[r2SCAN] AlCa₂Ir₂ [Immm], under uniaxial strain of +1.5% in the [001] direction: N(E) within ~0.2 eV of EF = 0.421 states/eV per atom, strain energy per atom = 1.473 meV/atom, σ_uniaxial (tensile > 0) = 1.598 GPa
[r2SCAN+rVV10] Br₄I₂OsTl₂ [C2/m], 189Os Mössbauer spectrum: Os IS (vs. 189Ir source) = 1.03 mm/s
[r2SCAN] CGeMgY₂ [P4/mmm]: EFG Vzz (Ge) = -3.39 ×10²¹ V/m², asymmetry parameter η of the Ge EFG tensor = 0.00, modulus of the germanium nuclear quadrupole coupling e²Qq/h = 16.1 MHz, highest ν_NQR(Ge) = 2.68 MHz, EFG Vzz (C) = 1.61 ×10²¹ V/m², asymmetry parameter η of the C EFG tensor = 0.00
[r2SCAN] Bi₄Mg₃ZnZr₄ [I4mm]: wavenumber of the lowest-lying optical phonon at the Brillouin zone centre (negative if imaginary) = 65.35 cm⁻¹
[SCAN+rVV10] O₄SeTe [Pmc2₁]: mean atomic volume = 14.3 Å^3/atom; vs expt.: O4SeTe (P1): volume = 15.14 Å³/atom (diffraction)
[LAK] RbLiMg3O4 [Cm]: mean atomic volume = 12.8 Å^3/atom
[r2SCAN+rVV10] CrO₆Te [P2₁], (001) slab: surface ionisation energy I at the semilocal level = 9.17 eV, surface electron affinity (semilocal DFT) = 7.24 eV
[r2SCAN] AlRuTi₂ [P4/mmm]: worst-axis resistivity scaling figure of merit ρ0 × λ = 32.4 ×10⁻¹⁶ Ω m²
[r2SCAN] BiRh₂Y₆ [Immm]: mean Y Bader volume = 21.7 Å3, mean Rh Bader volume = 33.3 Å3, mean Bi Bader volume = 45.8 Å3
[r2SCAN+U] Cu₈Fe₄O₂₁Sc₄Sn₂ [P1]: bulk modulus B = 160 GPa
[r2SCAN] BaMg3Ge2 [C2/m], (001) surface, ending in half a plane of Mg over Ba: work function = 2.49 eV
[r2SCAN] Ir₂RuV₃ [P4/mmm]: mean V Bader volume = 9.2 Å3, mean Ru Bader volume = 17.0 Å3, mean Ir Bader volume = 18.6 Å3
[PBE0] BiK₄Na₂Sb [P6̄m2]: calculated Eg (direct) = 1.219 eV
[HSE06+D3(BJ)] C16H10ZnN4S4 [C2]: calculated bandgap = 3.60 eV
[r2SCAN] IrPt₃Sb₄Sr₂ [P4̄m2]: mean Bader charge on strontium atoms = 1.45 e, mean Bader charge on iridium atoms = -0.95 e, mean Bader charge on platinum atoms = -1.10 e, mean Bader charge on antimony atoms = 0.33 e
[HSE06 with spin–orbit coupling] O₅Pb₂W [C2/m], electrons: 900 K Seebeck coefficient when doped to 1e+18 carriers per cubic centimeter = -654 μV/K, 900 K Seebeck coefficient when doped to 1e+19 carriers per cubic centimeter = -456 μV/K, 900 K Seebeck coefficient when doped to 1e+20 carriers per cubic centimeter = -260 μV/K, 900 K Seebeck coefficient when doped to 1e+21 carriers per cubic centimeter = -78 μV/K
[r2SCAN] Al₈As₇Sb [F4̄3m], (110) slab, top layer Al₄As₄, then Al₄SbAs₃ and, on the other side, top layer Al₄SbAs₃, then Al₄As₄: average surface energy of the two slab faces = 0.79 J m⁻², offset of the empty surface band minimum below the bulk CBM = 0.26 eV, average isotropic surface stress (positive = tensile) = 0.6 N/m
[PBEsol] geikielite (MgO₃Ti) [R3̄], under uniaxial strain of -1.2% in the [11̄00] direction: mean atomic volume = 10.2 Å^3/atom; vs expt.: unstrained MgO3Ti (R-3): volume = 10.25 Å³/atom (diffraction)
[MACE-MPA-0 (machine-learned potential)] OTi₂Zr [Cmmm]: mean atomic volume = 14.9 Å^3/atom
[r2SCAN+rVV10] Ni₃Sn₄(001) (C2/m) on a Sc₄C₃(110) (I4̄3d) substrate: shortest nearest-neighbor distance across the interface = 1.85 Å, potential step due to the interface dipole = 1.23 eV
[r2SCAN+U] CrF₄Na₂ [P2₁/c]: modulus of the chromium nuclear quadrupole coupling e²Qq/h = 11.9 MHz, highest ν_NQR(Cr) = 6.08 MHz
[r2SCAN with spin–orbit coupling] As₃Ba₃Ga [Pnma]: spin splitting ΔEVB = 0.00 meV, VB spin-splitting coefficient α = 0.00 eV Å, conduction-band spin splitting = 0.00 meV, k-linear conduction-band spin-splitting coefficient = 0.00 eV Å
[PBEsol] Al₂As₃Ga [Imm2], under an applied pressure of 4 GPa: wavenumber of the lowest-lying optical phonon at the Brillouin zone centre (negative if imaginary) = 74.83 cm⁻¹, lattice thermal conductivity at 300 K, averaged over x, y and z = 39.91 W/m·K, average lattice thermal conductivity of the isotopically pure crystal at 300 K = 40.32 W/m·K
[r2SCAN+U] AlCoCu₂O₇Sr₂ [Ima2] (remark: One compound that might be among its lowest competing phases, Cu5Co19O32 (structure by analogy, space group R3m, with 56 atoms in its primitive cell), went uncalculated, so the energy above the hull may be too low): ΔE_hull = 87 meV/atom